How well do first-principles methods describe fcc Pu?

Volume. Calculations give 23.81 Å³/atom with r2SCAN meta-GGA. Experiment gives 24.89 Å³/atom (diffraction).

Band gap. Calculations give 0.00 eV with r2SCAN meta-GGA. In the lab it is 0 eV (δ (fcc), a metal, no gap).

Density. Calculations give 17.02 g/cm³ with r2SCAN meta-GGA. Experiment gives 15.92 g/cm³ (δ, fcc), 16 g/cm³ (delta, fcc, 298 K, high-temperature phase, value listed for 25 C, 1945 value), 15.9 g/cm³ (δ, in the phase's stability range above 319 C) and 15.7 g/cm³ (δ, polycrystal, earlier, less pure samples, in the phase's high-temperature range, dilatometry).